First-principles data

1. Y4SnTeSe2 (P2/m): r²SCAN+rVV10 ε2^inter(0.5 eV) 17, ε2^inter(0.75 eV) 17, ε2^inter(1 eV) 8.2, ε2^inter(1.25 eV) 7.5, ε2^inter(1.5 eV) 6.9, ε2^inter(2 eV) 8.0
2. Laves phase Mg2Cu3Si: r²SCAN phonon energy ħω below which 50% of the resistivity ρ(77 K) arises 17 meV
3. orthorhombic Al1 Ga2 Zr2 (Fdd2): r²SCAN volume per atom 18.1 Å³/atom
4. monoclinic Ag2 Ge1 Rb2 S4 (C2/c): r²SCAN+rVV10 ⟨V_Bader⟩(Rb) 27.4 Å^3, ⟨V_Bader⟩(Ag) 22.9 Å^3, ⟨V_Bader⟩(Ge) 12.6 Å^3, ⟨V_Bader⟩(S) 29.5 Å^3
5. tetragonal Ag2 Al1 B1 Se4 (I-4): r²SCAN magnetic moment 0.00 Bohr magnetons per atom
6. tetragonal Ni1 Pd14 V1 (P4/mmm): r²SCAN Fermi-level DOS projected onto V 3d orbitals (per eV per V atom) 1.49, Fermi-level DOS projected onto Ni 3d orbitals (per eV per Ni atom) 1.28, Fermi-level DOS projected onto Pd 4d orbitals (per eV per Pd atom) 0.98
7. In4SnS4 (Pa-3): r²SCAN+rVV10 shear elastic modulus 17.7 GPa, Young's modulus E 45.0 GPa, Poisson's ratio ν 0.27, ρ 4.90 g/cm^3, bulk modulus −V(∂P/∂V) 32.9 GPa, elastic anisotropy index Aᵁ 0.43; vs measured: In4SnS4 (cubic): density = 4.981 g/cm³ (calculated from X-ray cell)
8. monoclinic Mo3 S5 Se1 (Cm): r²SCAN+rVV10 volume per atom 18.7 Å³/atom
9. orthorhombic Mn1 Nb1 O6 Ta1 (P21212): HSE calculated Eg^dir 3.71 eV, calculated E_gap with SO coupling 3.65 eV
10. BaScO(AsO4) (C2/c): r²SCAN hole eff. mass (c direction) 0.49 mₑ
11. C8H17ClF2N3O2P (P-1): r²SCAN+rVV10 per-atom electron population of the occupied F(2p) states 5.1, centre of gravity of the occupied F 2p states with respect to the top of the valence band -6.03 eV
12. cubic Ti1 W7 (Im-3m): PBEsol+DMFT at 600 K with a fixed double counting, paramagnetic band gap of the paramagnetic state from DMFT 0.0 eV, ratio of the DMFT effective mass to the band mass 1.01, electronic specific heat coefficient γ per formula unit from dynamical mean-field theory 6.1 mJ/(mol K²), maximum DMFT instantaneous local moment √⟨m_z²⟩ 1.58 μB, maximum persistent local magnetic moment along one axis in the paramagnetic state (DMFT) 0.03 μB
13. IrO2(110) (P42/mnm) deposited on In6WO12(12-3-1) (R-3): r²SCAN+rVV10 smallest cross-interface atomic separation 1.98 Å, interface dipole (ID) 0.71 eV
14. hexagonal C2 Ge1 Sc4 Zn1 (P-6m2): r²SCAN colour parameter L* 77, CIELAB a* -1, CIELAB b* 8, C* (CIELAB color) 8
15. cubic In3 O6 V1 (Ia-3): r²SCAN+U ρ 6.56 g/cm^3, decomposition energy ΔEd (compound minus competing phases) 33 meV/atom
16. cubic Al20 La1 Ti2 (Fd-3m): r²SCANh unit-cell edge length a 14.636 Å; vs measured: a = 14.771 Å (298 K, diffraction)
17. monoclinic C30H34O8 (C2): r²SCAN+rVV10 shifted to the HSE06 gap energy at which direct absorption first reaches 1 per micrometre 5.46 eV, calculated excess of the optical onset over the energy gap 0.05 eV, energy at which direct absorption first reaches 10 per micrometre 5.51 eV, absorption coefficient at 589 nm from direct transitions 0.00 per μm, ideal solar cell efficiency for a 0.5 μm thick absorber with direct absorption only 0.0 %
18. fergusonite LuNbO4, Mn_{Nb}, 25% Mn-doped: r²SCAN net spin magnetisation per cell 2 μB, highest spin moment of any atom 1.617 μB
19. Ni5ZnGa4 (P4/mmm): r²SCAN bulk modulus K 175 GPa
20. monoclinic Ba1 O8 Si2 Te1 (C2/m): r²SCAN K/μ 1.45, longitudinal sound velocity 5.52 km s⁻¹, shear sound velocity 3.31 km s⁻¹, mean sound velocity vm 3.66 km s⁻¹, Debye temperature 451 K, lower limit of lattice thermal conductivity 1.2 W/m-K
21. tetragonal CeCm(PO4)2 (I-4m2): r²SCAN+U conduction-band effective mass 27.00 mₑ
22. hexagonal Mo1 Ru7 (P-6m2): Meep, on r²SCAN contrast for dense lines and spaces on the mask 91.4 %, mask ΔBF between two pitches 15.0 nm
23. monoclinic Ag1 Nb2 Te4 (Pm): r²SCAN+rVV10 ρ 7.37 g/cm^3, decomposition energy ΔEd (compound minus competing phases) 21 meV/atom, cohesive energy 4.27 eV atom⁻¹, total density of states (TDOS) at EF 0.43 per eV per atom
24. Ag2Au6Si (P-62m): r²SCAN mean Bader charge on silver atoms 0.24 e, mean Bader charge on gold atoms -0.22 e, mean Bader charge on silicon atoms 0.86 e